Computed values

formula & space group & functional & result & lab value \\
\hline
Tl$_3$Bi$_3$PaSe$_8$ & R$\bar{3}$m & r2SCAN+rVV10 shifted to the HSE06 gap & long-wavelength index of refraction 3.38; high-frequency relative permittivity 11.4; real part of the complex refractive index at 589 nm 3.87; birefringence Δn at long wavelengths 0.010; birefringence Δn at 589 nm 0.049; direct absorption onset at α = 1 μm⁻¹ 1.05 eV & - \\
NaAgPuSe$_3$ & Cmcm & r2SCAN+rVV10 shifted to the HSE06 gap & long-wavelength index of refraction 3.05; high-frequency relative permittivity 9.29; real part of the complex refractive index at 589 nm 2.76; birefringence Δn at long wavelengths 0.592; birefringence Δn at 589 nm 0.110; direct absorption onset at α = 1 μm⁻¹ 1.18 eV & - \\
C$_{15}$H$_8$ClNO$_2$ & P$\bar{1}$ & r2SCAN+rVV10 shifted to the HSE06 gap & long-wavelength index of refraction 1.96; high-frequency relative permittivity 3.83; real part of the complex refractive index at 589 nm 2.07; birefringence Δn at long wavelengths 0.732; birefringence Δn at 589 nm 0.892; ν$_d$ 9.9 & - \\
NdP3O9 & C2221 & r2SCAN shifted to the HSE06 gap & long-wavelength index of refraction 1.61; high-frequency relative permittivity 2.61; real part of the complex refractive index at 589 nm 1.63; birefringence Δn at long wavelengths 0.030; birefringence Δn at 589 nm 0.032; ν$_d$ 75 & - \\
BaY$_2$F$_8$ & C2/m & r2SCAN shifted to the HSE06 gap & long-wavelength index of refraction 1.54; high-frequency relative permittivity 2.38; real part of the complex refractive index at 589 nm 1.55; birefringence Δn at long wavelengths 0.018; birefringence Δn at 589 nm 0.019; ν$_d$ 100 & refractive index = 1.51 (monoclinic, at 1000 nm, average over directions) \\
Na$_6$NiCl$_8$ & Fm$\bar{3}$m & r2SCAN+U shifted to the HSE06 gap & long-wavelength index of refraction 1.60; high-frequency relative permittivity 2.58; real part of the complex refractive index at 589 nm 1.62; ν$_d$ 44; direct absorption onset at α = 1 μm⁻¹ 4.82 eV; calculated absorption threshold measured from the band-gap energy 0.18 eV & - \\
Cu$_2$HgI$_4$ & P$\bar{4}$2m & r2SCAN+rVV10 shifted to the HSE06 gap & long-wavelength index of refraction 2.44; high-frequency relative permittivity 5.97; real part of the complex refractive index at 589 nm 2.69; birefringence Δn at long wavelengths 0.033; birefringence Δn at 589 nm 0.082; direct absorption onset at α = 1 μm⁻¹ 1.50 eV & Cu2HgI4 (I-42m): refractive index = 2.168 (film, at 1064 nm) \\
SnV$_4$S$_8$ & F$\bar{4}$3m & r2SCAN shifted to the HSE06 gap & long-wavelength index of refraction 3.26; high-frequency relative permittivity 10.6; real part of the complex refractive index at 589 nm 3.16; direct absorption onset at α = 1 μm⁻¹ 1.30 eV; calculated absorption threshold measured from the band-gap energy 0.10 eV; direct absorption onset at α = 10 μm⁻¹ 1.42 eV & - \\
Cs$_2$Cd$_2$Po$_2$S & C2/m & r2SCAN+rVV10 shifted to the HSE06 gap & long-wavelength index of refraction 2.48; high-frequency relative permittivity 6.15; real part of the complex refractive index at 589 nm 2.92; birefringence Δn at long wavelengths 0.167; birefringence Δn at 589 nm 0.339; direct absorption onset at α = 1 μm⁻¹ 1.90 eV & - \\
CaAgF$_5$ & P$\bar{1}$ & r2SCAN shifted to the HSE06 gap & long-wavelength index of refraction 1.70; high-frequency relative permittivity 2.90; real part of the complex refractive index at 589 nm 1.76; birefringence Δn at long wavelengths 0.370; birefringence Δn at 589 nm 0.434; ν$_d$ 14 & - \\
Bi2O2(SO3) & P1 & r2SCAN shifted to the HSE06 gap with spin–orbit coupling & long-wavelength index of refraction 2.28; high-frequency relative permittivity 5.22; real part of the complex refractive index at 589 nm 2.40; birefringence Δn at long wavelengths 0.157; birefringence Δn at 589 nm 0.225; ν$_d$ 14 & - \\
KLaZrO$_4$ & P$\bar{4}$2$_1$m & r2SCAN shifted to the HSE06 gap & long-wavelength index of refraction 1.90; high-frequency relative permittivity 3.62; real part of the complex refractive index at 589 nm 1.93; birefringence Δn at long wavelengths 0.063; birefringence Δn at 589 nm 0.065; ν$_d$ 41 & - \\
K$_2$Ba$_2$O$_3$ & C2/m & r2SCAN+rVV10 shifted to the HSE06 gap & long-wavelength index of refraction 1.82; high-frequency relative permittivity 3.33; real part of the complex refractive index at 589 nm 1.91; birefringence Δn at long wavelengths 0.160; birefringence Δn at 589 nm 0.217; direct absorption onset at α = 1 μm⁻¹ 2.71 eV & - \\
C4H6CdO6 & P-1 & r2SCAN+rVV10 shifted to the HSE06 gap & long-wavelength index of refraction 1.67; high-frequency relative permittivity 2.80; real part of the complex refractive index at 589 nm 1.70; birefringence Δn at long wavelengths 0.313; birefringence Δn at 589 nm 0.344; ν$_d$ 31 & - \\
KNaMoF$_6$ & P$\bar{3}$1c & r2SCAN+U shifted to the HSE06 gap & long-wavelength index of refraction 1.45; high-frequency relative permittivity 2.11; real part of the complex refractive index at 589 nm 1.47; birefringence Δn at long wavelengths 0.016; birefringence Δn at 589 nm 0.016; direct absorption onset at α = 1 μm⁻¹ 5.52 eV & - \\
TlAlV2O8 & C2/m & r2SCAN shifted to the HSE06 gap & long-wavelength index of refraction 2.10; high-frequency relative permittivity 4.41; real part of the complex refractive index at 589 nm 2.17; birefringence Δn at long wavelengths 0.125; birefringence Δn at 589 nm 0.129; ν$_d$ 21 & - \\
RbDy(SO$_4$)$_2$ & Pnna & r2SCAN shifted to the HSE06 gap & long-wavelength index of refraction 1.63; high-frequency relative permittivity 2.67; real part of the complex refractive index at 589 nm 1.65; birefringence Δn at long wavelengths 0.040; birefringence Δn at 589 nm 0.043; ν$_d$ 80 & - \\
Bi$_2$MgRuO$_6$ & P2$_1$/c & r2SCAN shifted to the HSE06 gap & long-wavelength index of refraction 2.55; high-frequency relative permittivity 6.50; real part of the complex refractive index at 589 nm 2.94; birefringence Δn at long wavelengths 0.064; birefringence Δn at 589 nm 0.191; direct absorption onset at α = 1 μm⁻¹ 2.21 eV & - \\
Gd$_3$OsO$_7$ & Amm2 & r2SCAN shifted to the HSE06 gap & long-wavelength index of refraction 2.24; high-frequency relative permittivity 5.03; real part of the complex refractive index at 589 nm 2.38; birefringence Δn at long wavelengths 0.120; birefringence Δn at 589 nm 0.246; direct absorption onset at α = 1 μm⁻¹ 2.63 eV & - \\
TmCdInCl6 & P-31c & r2SCAN+rVV10 shifted to the HSE06 gap & long-wavelength index of refraction 1.85; high-frequency relative permittivity 3.40; real part of the complex refractive index at 589 nm 1.90; birefringence Δn at long wavelengths 0.002; birefringence Δn at 589 nm 0.000; ν$_d$ 23 & - \\
Li$_3$DyBi$_2$S$_6$ & C2/m & r2SCAN shifted to the HSE06 gap & long-wavelength index of refraction 2.79; high-frequency relative permittivity 7.78; real part of the complex refractive index at 589 nm 3.05; birefringence Δn at long wavelengths 0.143; birefringence Δn at 589 nm 0.196; ν$_d$ 8.6 & - \\
Li6NI3 & I4/m & r2SCAN shifted to the HSE06 gap & long-wavelength index of refraction 1.99; high-frequency relative permittivity 3.95; real part of the complex refractive index at 589 nm 2.06; birefringence Δn at long wavelengths 0.006; birefringence Δn at 589 nm 0.003; ν$_d$ 18 & - \\
La$_3$InS$_6$ & P2$_1$2$_1$2 & r2SCAN shifted to the HSE06 gap & long-wavelength index of refraction 2.60; high-frequency relative permittivity 6.77; real part of the complex refractive index at 589 nm 2.82; birefringence Δn at long wavelengths 0.045; birefringence Δn at 589 nm 0.081; direct absorption onset at α = 1 μm⁻¹ 2.45 eV & - \\
C$_{12}$H$_{22}$CaO$_{14}$ & C2 & r2SCAN+rVV10 shifted to the HSE06 gap & long-wavelength index of refraction 1.59; high-frequency relative permittivity 2.53; real part of the complex refractive index at 589 nm 1.60; birefringence Δn at long wavelengths 0.090; birefringence Δn at 589 nm 0.095; ν$_d$ 72 & - \\